Simulation summary

formula & space group & case & functional & remark & result & experiment \\
\hline
tetragonal Ba$_4$O$_{15}$Sn$_5$Sr & #123 & - & r²SCAN shifted to the HSE06 gap & - & onset of direct absorption at 1 per μm 3.16 eV; calculated onset above band gap 0.60 eV; onset of direct absorption at 10 per μm 5.47 eV; direct absorption at 589 nm 0.00 per μm; efficiency of an ideal solar cell 0.5 μm thick by direct absorption 2.3 % & - \\
orthorhombic BaTiO$_3$ (100)/tetragonal LaCuOSe (102) stack & - & - & r²SCAN+rVV10 with HSE06 band edges & - & valence offset (film less substrate) -2.49 eV; conduction offset (film less substrate) -1.59 eV & - \\
tetragonal F$_4$Rb$_2$V & #139 & ε$_{biax}$ = -1% in the (001) plane & MACE-MPA-0+D3(BJ) (machine-learned potential) & - & highest zone-centre vibration of the computed cell 496.4 cm⁻¹; energy relative to the unstrained cell 1.313 meV/atom; mean in-plane stress, positive in tension -1.216 GPa & - \\
monoclinic BaCa$_2$F$_6$Sr$_3$ & #12 & - & PET-MAD-S 1.6 (machine-learned potential) & - & bulk modulus 43 GPa & - \\
orthorhombic PdSn$_2$Sr & #63 & - & r2SCAN & - & states at the Fermi level 0.31 per eV per atom & - \\
Sr2Zn3Al2 & C2/m & - & r2SCAN & - & absorption of a small sphere in water (400 to 700 nm) 16 μm²/μm³; absorption of a small sphere in water (700 to 1350 nm) 5.0 μm²/μm³ & - \\
ZnGaAlTe2Se2 & P1 & - & r²SCAN+rVV10 & - & elastic constant (C44) 35.8 GPa; elastic constant (C55) 35.3 GPa; elastic constant (C66) 33.0 GPa; elastic constant (C14) 0.1 GPa; elastic constant (C15) -1.0 GPa; elastic constant (C16) -0.6 GPa & - \\
tetragonal HgIr$_2$Lu$_3$ & #123 & - & r2SCAN & - & states at the Fermi level 0.42 per eV per atom & - \\
HgTe & F-43m & Fe substituting for Hg, 1 in 16 & r²SCAN50 & doubtful & calculated widest gap near the Fermi level 1.622 eV; calculated gap between filled and empty levels 1.622 eV & undoped HgTe (F-43m): band gap = 0 eV (a semimetal, at an unstated temperature) \\
orthorhombic CuPd$_3$Y$_4$ & #25 & - & r2SCAN & - & highest phonon energy 22 meV & - \\
triclinic P$_2$Se$_7$ & #2 & - & r²SCAN+rVV10 & - & elastic constant (C45) -0.2 GPa; elastic constant (C46) -0.7 GPa; elastic constant (C56) -2.0 GPa & - \\
amorphous Fe54Co28Hf18 & - & - & r2SCAN & a learned potential made the glass; this method failed its lab check & vibrational thermal conductivity at 300 K 0.61 W/(m K) & - \\
tetragonal MgRh$_4$TiZn$_2$ & #123 & sheared by +3.6% between the [100] and [001] axes & PET-OMAD-S (machine-learned potential) & - & energy relative to the unstrained cell 5.459 meV/atom; shear stress 3.557 GPa & - \\
Ba3Ag4In4 & C2/m & - & r2SCAN & - & colour CIELAB (L*) 80; colour CIELAB (a*) -2; colour CIELAB (b*) 18; colour CIELAB (C*) 18 & - \\
tetragonal HfMgPd & #129 & - & r2SCAN & - & mean Bader charge (Mg) 1.43 e; mean Bader charge (Pd) -2.23 e & - \\
orthorhombic Pd$_3$Pt$_3$Y$_2$ & #47 & - & r2SCAN & - & colour CIELAB (L*) 79; colour CIELAB (a*) -5; colour CIELAB (b*) -2; colour CIELAB (C*) 5 & - \\
cubic AsIn$_4$Sb$_3$ & #215 & - & r²SCAN+rVV10 & - & field gradient Vzz (In) 0.68 ×10²¹ V/m²; field gradient's asymmetry (In) 0.00; quadrupole coupling size (In) 12.7 MHz; highest NQR line (In) 2.12 MHz; field gradient Vzz (Sb) -3.46 ×10²¹ V/m²; field gradient's asymmetry (Sb) 0.00 & - \\
orthorhombic IrMg$_3$ & #62 & - & r2SCAN & - & mean Bader charge (Mg) 1.47 e; mean Bader charge (Ir) -4.41 e & - \\
tetragonal Ba$_4$BiOP & #107 & - & PBEsol & - & bulk modulus 37 GPa & - \\
fergusonite lanthanum niobate (010) & #15 & 2 O termination above La, from the bulk band edges & HSE06 & - & surface ionization energy 7.88 eV & - \\
double perovskite InIrO$_6$Sr$_2$ & - & - & r2SCAN & - & largest spin moment within a sphere 0.83 μB; best other order less best altermagnet -10 meV per magnetic atom & - \\
La2Rh3IrAs4 & P-4m2 & - & r2SCAN & - & field gradient Vzz (La) 1.04 ×10²¹ V/m²; quadrupole coupling size (La) 5.16 MHz; highest NQR line (La) 1.10 MHz & - \\
monoclinic yttrium tungstate (Y$_2$W$_3$O$_{12}$) & #14 & - & r2SCAN & - & formation energy -2.81 eV per atom & Y2W3O12 (Pbcn): formation enthalpy = -4740 kJ/mol \\
triclinic CuH$_{12}$N$_2$O$_6$Sn & #2 & - & r²SCAN+U+rVV10 & - & mean spins with what they induce (Cu) 1 μB & - \\